Computed values

selenium dioxide (SeO$_2$) (Ama2) / r2SCAN+rVV10 / formation energy from the elements -0.7 eV per atom; vs measured: SeO2 (P42/mbc): formation enthalpy = -225.35 kJ/mol (298 K)
KBa4Nb3S12 (P63) / DFT (r2SCAN) / mass per unit volume 3.19 g/cm3 / decomposition energy (negative if stable) 41 meV atom⁻¹ / energy of cohesion 4.89 eV per atom
nickel monoboride (NiB) (Cmcm) / DFT-PBEsol / cell parameter a 2.894 Å / cell length b 7.302 Å / unit-cell edge length c 2.968 Å / mass per unit volume 7.360 g/cm3 / mean nearest-neighbour distance 1.934 Å / shortest Ni nearest-neighbour distance 2.081 Å; vs measured: a = 2.925, b = 7.396, c = 2.966 Å (diffraction, on the paper's own axes), density = 7.13 g/cm³ (CrB type)
AuInS2 (R-3m) / r2SCAN+rVV10 / atomic volume 23 Å^3/atom
L10 PtCo / DFT-PBE / mean density of states in a window of roughly ±0.2 eV centred on E$_F$ 1.138 states/eV per atom / average electron speed at the Fermi level 3.794 10⁵ m/s / near-E$_F$ spin polarization -64.50 % / largest local spin magnetic moment μ$_{spin}$ 1.905 Bohr magnetons / E − E(CsCl-type) -176.5 meV atom⁻¹; vs measured: ordered moment = 1.7 μB (for Co, on a powder)
In$_9$Mo$_2$S$_4$ (P$\bar{3}$m1) / r2SCAN+rVV10 / majority-minus-minority spin polarisation of the current 0.0 % / rms electron velocity at the Fermi level 10.82 10⁵ m/s / minimum directional plasma frequency 1.00 eV / resistivity × mean free path (ρλ) 16.1 10⁻¹⁶ Ω m² / ρ × λ (best axis) 11.0 10⁻¹⁶ Ω m² / resistivity × electron MFP, worst axis 240.0 10⁻¹⁶ Ω m²
PdHfSi (F$\bar{4}$3m) / DFT (r2SCAN) / elastic constant C$_{44}$ 87.22 GPa / Poisson's ratio from the Hill-averaged bulk and shear moduli 0.316 / aggregate compressional wave velocity V$_P$ 5.111 km/s / polycrystalline transverse sound velocity 2.650 km/s / θ$_D$^el 335.3 K
SnZnNiMn$_6$ (Imm2) / DFT (r2SCAN) / largest site-resolved magnetic moment 3.67 Bohr magnetons / magnetization 0.00 T / absolute value of the spin polarization at E$_F$ 0.0 % / energetic preference for ferromagnetism over the lowest-lying alternative ordering -144 meV per magnetic atom
Hg$_4$CeK (F$\bar{4}$3m) / DFT-PBE / mass per unit volume 9.68 g/cm3 / decomposition energy (negative if stable) 222 meV atom⁻¹ / energy of cohesion 1.10 eV per atom / total DOS at the Fermi energy 1.49 per eV per atom
CuAu-type BiNa / DFT-PBEsol / electrical resistivity at 300 K 25 μΩ cm
Bi$_2$Ni (Pnma) / r2SCAN+rVV10 / mass per unit volume 11.30 g/cm3 / decomposition energy (negative if stable) 13 meV atom⁻¹ / energy of cohesion 3.32 eV per atom / total DOS at the Fermi energy 0.44 per eV per atom
HgZn$_5$Se$_6$ (P3m1) / hybrid DFT (HSE06) / calculated VBM–CBM gap 1.5 eV